PtBe5 in F-43m by HSE06 -> computed band gap 0.33 eV
C17H12BrClN2O in P-1, #2 by r2SCAN+rVV10 shifted to the HSE06 gap -> refractive index at long wavelengths 1.85, electronic permittivity 3.41, refractive index at 589 nm 1.91, birefringence at long wavelengths 0.372, birefringence at 589 nm 0.436, Abbe number 17
Mg4ZnO5 in C2/m, #12, Zn on the Mg site, 4i site at (0.4, 0, 0.6), under the growth conditions most favorable for the defect by r2SCAN with HSE06 band edges -> formation energy with Fermi level in mid gap 0.29 eV
cubic TaC (100) on an orthorhombic BaB2Se6 (001) substrate by r2SCAN+rVV10 (remark: this method failed a lab check: work of separation) -> work of separation 0.641 J/m²
TiMoB2 in Amm2, #38 by r2SCAN -> interband ε2 (3 eV) 14, interband ε2 (5 eV) 13
Mo0.25In0.75P in F-43m, #216, random alloy by r2SCAN+rVV10 -> volume 24.2 Å³/atom
BaCa2MgSi2O8 in P-3m1, #164 by r2SCAN -> bulk modulus 116 GPa
HfSbAs in P4/nmm by r2SCAN -> unscreened plasma energy of free electrons 4.80 eV, least unscreened plasma energy over polarisations 2.55 eV, lowest plasmon 18.59 eV, sunlight absorbed by an opaque piece 45 %, daylight through a 10 nm film 19 %, width of hyperbolic range 0.00 eV
PdCaF6 in R-3 by G0W0+BSE -> energy of the lowest bright exciton 5.042 eV
Sn5TeS4 in Pnma by HSE06 -> computed band gap 1.21 eV
Pmn21 Cu2HgSiS4(010) on I4/mmm Dy2O2Te(101) by r2SCAN+rVV10 -> work of separation 0.69 J/m², shortest distance across 2.50 Å, interface dipole 1.49 eV
TiCrIr6 in P4/mmm by LDA -> bulk modulus 361 GPa
NiAs-type PdTe by PBEsol + SOC -> phonon energy below which half of the resistivity at 77 K lies 9.0 meV
C16H20N2O6 in P-1, #2 by r2SCAN+rVV10 -> energy above hull 234 meV/atom, cohesive energy 4.76 eV/atom, density 1.44 g/cm³
CuAu6 in R-3m, #166 by r2SCAN (remark: elastically unstable) -> density 17.5 g/cm³
La4Sn2P in C2/m, 119Sn Mössbauer spectrum by r2SCAN -> isomer shift against CaSnO3 or SnO2 (Sn) 1.91 mm/s, quadrupole splitting (Sn) -1.59 mm/s, field gradient Vzz (Sn) 18.6 ×10²¹ V/m², field gradient's asymmetry (Sn) 0.45
CuInAl4Se8 in C2, #5, T = 300 K by r2SCAN -> cubic forces at classical thermal displacements percent of harmonic 18, four phonon percent of heat carrying phonons scattering 10, tunnelling percent of conductivity 2
HfZrPd6 in P6_3/mmc, #194 by r2SCAN -> states at the Fermi level per eV per atom of its element (Hf 5d) 0.23, states at the Fermi level per eV per atom of its element (Zr 4d) 0.22, states at the Fermi level per eV per atom of its element (Pd 4d) 0.067
LaAlGe in P6_3/mmc, #194 by r2SCAN -> electrons per atom (filled shells, Ge 4s) 1.2, band centre from the Fermi level (filled shells, Ge 4s) -9.64 eV, electrons per atom (filled shells, Ge 4p) 3.0, band centre from the Fermi level (filled shells, Ge 4p) -3.35 eV
NdOs2Si2 in I4/mmm, #139 by r2SCAN -> shear modulus 94.2 GPa, Young's modulus 235 GPa, Poisson ratio 0.25, density 11.1 g/cm³, hydrostatic bulk modulus 156 GPa, universal anisotropy index 0.18
Ba5GeBr5 in C2/m, #12 by r2SCAN+rVV10 -> states at the Fermi level per eV per atom of its element (Ba 5d) 0.61, states at the Fermi level per eV per atom of its element (Ge 4s) 0.001, states at the Fermi level per eV per atom of its element (Ge 4p) 0.080, states at the Fermi level per eV per atom of its element (Br 4p) 0.018
Cd4Mg2STe5 in P3m1, #156 by PBEsol -> mean electron effective mass 0.10 m_e
CuMgO2 in I4_1/amd, #141 by r2SCAN+U -> quadrupole coupling size (Mg) 9.31 MHz, highest NQR line (Mg) 2.79 MHz, field gradient Vzz (O) 9.47 ×10²¹ V/m², field gradient's asymmetry (O) 0.23, quadrupole coupling size (O) 5.86 MHz, highest NQR line (O) 1.74 MHz
Pu2Cl3F in C2/m, #12 by r2SCAN+U -> mean Bader charge (Pu) 1.58 e, mean Bader charge (Cl) -0.77 e, mean Bader charge (F) -0.85 e
Ni3InSn4Sb in P-3m1, #164 by r2SCAN -> density 8.14 g/cm³, energy above competing phases 55 meV/atom, cohesive energy 3.66 eV/atom, states at Fermi level 0.42 per eV per atom
KPtO2 in Cmcm, #63 by r2SCAN -> mean electron effective mass 14.00 m_e
SrHfAs2 in R3m by r2SCAN+rVV10 -> field gradient Vzz (Sr) -6.29 ×10²¹ V/m², field gradient's asymmetry (Sr) 0.00, quadrupole coupling size (Sr) 46.4 MHz, highest NQR line (Sr) 7.73 MHz, field gradient Vzz (Hf) -6.55 ×10²¹ V/m², field gradient's asymmetry (Hf) 0.00
Li3PuN3 in I4/mmm by r2SCAN -> nearest neighbours (Pu–N) 2.01 Å, nearest neighbours (Li–N) 2.16 Å
amorphous Ge12Se54S34 by r2SCAN (remark: a learned potential made the glass) -> static dielectric constant 6.781
NiMnTi2O6 in R3, #146, T = 300 K by r2SCAN+U -> cubic forces at classical thermal displacements percent of harmonic 15, four phonon percent of heat carrying phonons scattering 5, tunnelling percent of conductivity 5
CuO in P4_2/mmc, #131, biaxially strained by +1.5% in the (110) plane by r2SCAN-L -> volume 11.0 Å³/atom; vs measured: unstrained CuO (C2/c): volume = 10.13 Å³/atom (diffraction)
Y6PdBr10 in P-1, #2 by r2SCAN+rVV10 -> elastic constant (C24) 0.2 GPa, elastic constant (C25) -1.2 GPa, elastic constant (C26) -9.4 GPa, elastic constant (C34) -10.2 GPa, elastic constant (C35) -5.8 GPa, elastic constant (C36) 1.6 GPa